Simulation summary

At the r2SCAN meta-GGA level, EuMnOSe [Cmc21] shows a volume of 20.9 Å³ per atom.

According to GGA-PBEsol, tetragonal VW2MoSi8 [P4/mmm, tetragonal] has a volume of 13.1 Å³ per atom.

According to B3LYP, tetragonal AuGaSe2 [I-42d, tetragonal] has a volume of 26.2 Å³ per atom.

According to r2SCAN meta-GGA, tetragonal Zr4Zn [I4/m, tetragonal] has a volume of 21.3 Å³ per atom.

At the r2SCAN+rVV10 level, triclinic (SeBr3)(IBr2) [P-1, triclinic] shows a volume of 35.0 Å³ per atom.

According to r2SCAN+rVV10, hexagonal FrNpSe2 [P63/mmc, hexagonal] has a volume of 34.7 Å³ per atom.

At the HSE06 hybrid DFT level, triclinic ZnIn3PSe4 [P1, triclinic] shows a volume of 27.5 Å³ per atom.

According to GGA-PBEsol, rhombohedral Ni3InSnSe2 [R-3m, rhombohedral] has a volume of 16.5 Å³ per atom.

At the r2SCAN meta-GGA level, Zr3GeO8 [I-42m] shows a volume of 11.0 Å³ per atom. As measured, Zr3GeO8 (I-42m) has a volume of 10.91 Å³/atom (diffraction).

According to GGA-PBEsol, Si5Ge4Sn [Imm2] (at 6 GPa) has a volume of 20.9 Å³ per atom.

At the r2SCAN meta-GGA level, monoclinic HfTi2Ni3PdAs4 [Pm, monoclinic] shows a volume of 15.4 Å³ per atom.

At the PBEsol+D3(BJ) level, LiCaH3 [Pm-3m] shows a volume of 8.6 Å³ per atom.

According to r2SCAN meta-GGA, trigonal Ti2CN [P-3m1, trigonal] has a volume of 9.9 Å³ per atom.

At the SevenNet-0 (machine-learned potential) level, hexagonal YCuPb [P63/mmc, hexagonal] shows a volume of 22.8 Å³ per atom.

According to rev-vdW-DF2, rhombohedral Al3RhS6 [R3, rhombohedral] has a volume of 17.1 Å³ per atom.

At the r2SCAN meta-GGA level, hexagonal CaLa3Rh2Si6 [P6/mmm, hexagonal] shows a volume of 21.4 Å³ per atom.

According to r2SCAN meta-GGA, orthorhombic Mg2Ni2Zn [Immm, orthorhombic] has a volume of 14.9 Å³ per atom.

According to SG4, monoclinic CsLiSnBr4Cl2 [C2, monoclinic] has a volume of 35.8 Å³ per atom.

According to GGA-PBEsol, BaF2 [P63/mmc] (at 4 GPa) has a volume of 15.4 Å³ per atom. When BaF2 (Fm-3m) at ambient pressure is measured, the volume is 19.86 Å³/atom (diffraction).

At the r2SCAN meta-GGA level, BaYTl2 [P4/mmm] shows a volume of 32.2 Å³ per atom.

At the r2SCAN+rVV10 level, triclinic CoZn15Sn16Sb16As16 [P1, triclinic] shows a volume of 27.8 Å³ per atom.

At the r2SCAN+rVV10 level, monoclinic CsKSiSe2S [C2/m, monoclinic] shows a volume of 32.0 Å³ per atom.

According to r2SCAN meta-GGA, orthorhombic LiCaN [Pnma, orthorhombic] has a volume of 14.1 Å³ per atom.

At the r2SCAN+U level, BiMgCo3O8 [R-3m] shows a volume of 11.2 Å³ per atom.